Calculated properties

| Crystal | Space group | Case | Functional | Remark | Result | experiment |
|---|---|---|---|---|---|---|
| cubic YbNi4Cd | #216 | - | AM05 | - | mean density of states in a window of roughly ±0.2 eV centred on E_F 2.143 states/eV per atom | - |
| cubic Fe2Pt2O7 | #227 | - | r2SCAN+U | - | E_hull 54 meV per atom; theoretical density 8.90 g/cc; ΔH_f (incl. SOC) -1.125 eV atom⁻¹ | - |
| kesterite-type Cu2ZnSnSe4 | - | - | PBE0 | - | computed energy band gap 1.40 eV | band gap = 1.0 eV |
| tetragonal LaPd4Al8 | #139 | - | DFT-r2SCAN | - | closest Pd–Al contact distance 2.62 angstrom; smallest aluminum–aluminum separation d_min 2.67 angstrom; closest La–Al contact distance 3.12 angstrom | - |
| cubic IrCoCuSi | #216 | neutral v_{Ir}, 32 atoms per supercell | DFT-PBEsol | - | mean density of states in a window of roughly ±0.4 eV centred on E_F 0.751 states/eV per atom | - |
| monoclinic LiTl2IrO6 | #12 | - | DFT-r2SCAN | - | DOS at E_F with SOC 0.14 per eV per atom | - |
| InAs–amorphous B2Sr2O5 interface | - | - | dielectric-dependent PBE0 | a learned potential made the glass; this method failed its lab check | computed E_g,ins 6.731 eV | - |
| YCu3Au2 | P6/mmm | - | DFT-r2SCAN | - | interband contribution to ε_2 at 0.5 eV 63; interband contribution to ε_2 at 0.75 eV 56; interband contribution to ε_2 at 1 eV 31; interband contribution to ε_2 at 1.25 eV 15; interband contribution to ε_2 at 1.5 eV 10; interband contribution to ε_2 at 2 eV 9.0 | - |
| ordered chalcopyrite ZnSnP2 | - | hole transport | HSE06 with spin–orbit coupling | - | thermopower S with 1e+18 carriers/cm³ at 300 K 494 μV K⁻¹; thermopower S with 1e+19 carriers/cm³ at 300 K 301 μV K⁻¹; thermopower S with 1e+20 carriers/cm³ at 300 K 139 μV K⁻¹; thermopower S with 1e+21 carriers/cm³ at 300 K 41 μV K⁻¹ | - |
| Ca2FeMoO6 | C2/m | - | r2SCAN+U | - | theoretical density 4.63 g/cc | - |
| AgCuHgI4 | P222 | - | r2SCAN+rVV10 | - | DOS effective mass m_d* of the conduction band 0.37 m_0; effective density of states for electrons at T = 300 K 5.7e+18 cm^-3; energy offset of the second conduction band from the first 2.01 eV; effective hole mass 1.4 m_0; hole DOS mass m_dh 3.1 m_0; effective density of states at the valence band edge at 300 K 1.4e+20 cm^-3 | - |
| monoclinic Rb2CoPt2Se4 | #12 | - | r2SCAN+rVV10 | - | T_CW -21 K | - |
| CrFe2Ni | Cmm2 | - | DFT-r2SCAN | - | width of the hyperbolic region 0.00 eV; mean imaginary part of the interband dielectric function from 800 to 2500 nm 50 | - |
| orthorhombic NiRh2 | #71 | - | DFT-r2SCAN | - | bulk modulus 238 GPa | - |
| tetragonal Fr5HBr4 | #139 | - | DFT-HSE06 | - | computed energy band gap 3.35 eV | - |
| orthorhombic BaSr2Ga4 | #71 | - | DFT-r2SCAN | - | elastic shear modulus 21.0 GPa; tensile modulus 52.7 GPa; Poisson's ratio 0.25; theoretical density 4.63 g/cc; incompressibility K 35.3 GPa; universal elastic anisotropy index 0.31 | - |